Formula; Space group; Case; experimental value; Theory; Remark; Result
wurtzite boron phosphide; -; external pressure of 4 GPa; BP (F-43m) at ambient pressure: band gap = 2.0 eV (300 K); PBE+D3(BJ); -; theoretical electronic band gap 0.84 eV
ScZrN2; R-3m, No. 166; -; -; GGA-PBEsol; -; "PBEsol orientation-averaged coefficient of linear thermal expansion α at 300 K in the full quasiharmonic approximation 6.9 ppm/°C; PBEsol percentage of the other modes' thermal expansion cancelled at 300 K by phonons that stiffen on expansion 0.0 %"
MnSbF8; Cmcm, No. 63; -; -; r2SCAN+U+rVV10; -; volume 14.0 Å³ per atom
CsTh2Te6; Immm, No. 71; -; -; vdW-DF-cx; -; "ρ_calc 6.78 g/cm^3; formation energy with respect to competing phases -45 meV/atom; D(E_F) 0.10 per eV per atom"
Sc5Al3; P6_3/mcm, No. 193; -; -; r²SCAN; -; "ρ_calc 2.89 g/cm^3; formation energy with respect to competing phases 66 meV/atom; cohesion energy 4.20 eV/atom; D(E_F) 1.23 per eV per atom"
rock salt lanthanum monoselenide; Fm-3m, No. 225; (001) plane strained biaxially by +1.5%; -; r²SCAN; -; "DOS near E_F (about ±0.2 eV) 0.586 states/eV per atom; Fermi-surface average of v_F 7.019 10⁵ m/s; direction-averaged Drude plasma frequency 5.542 eV; in-plane Drude plasma frequency 5.471 eV; Drude plasma frequency for light polarized along c 5.681 eV; ρ × λ (directional average) 12.06 10⁻¹⁶ Ω m²"
LaCu2; P6/mmm, No. 191; under uniaxial strain of +1.6% in the [0001] direction; -; GGA-PBEsol; -; "in-plane ρ_0 × λ (⊥ c) 9.616 10⁻¹⁶ Ω m²; ρ_0λ along c 15.49 10⁻¹⁶ Ω m²; strain energy per atom 0.948 meV/atom; tension-positive uniaxial stress 0.755 GPa"
brucite magnesium dihydroxide; -; -; -; vdW-DF3-opt2; -; "theoretical ΔE (lowest direct gap − fundamental gap, free-standing 1L) 0.00 eV; depth of the highest occupied state below the vacuum level in an isolated layer 4.70 eV; vacuum level difference across the freestanding monolayer 0.00 eV; theoretical bulk-to-monolayer band-gap widening -1.35 eV; areal magnetization of an isolated monolayer 0 μB per nm²"
TaWNb2; Fm-3m; -; -; PET-MAD-S 1.6 (machine-learned potential); -; softest optical mode frequency at q = 0 (negative if unstable) 107.5 1/cm
NaCl-type zinc sulphide; -; -; ZnS (F-43m): highest zone-centre phonon = 278 cm⁻¹ (at 16 K, by Raman scattering); GGA-PBEsol; without LO-TO splitting; ω_max(Γ) 106 1/cm
SrTh2O2N2; R-3m, No. 166; -; -; G0W0 from r2SCAN, before the exciton; -; theoretical fundamental gap from G0W0 without electron–hole interaction 3.15 eV
Ca5N; P-3m1, No. 164; -; -; r²SCAN; -; "ρ_calc 1.83 g/cm^3; formation energy with respect to competing phases 50 meV/atom; cohesion energy 2.93 eV/atom; D(E_F) 0.68 per eV per atom"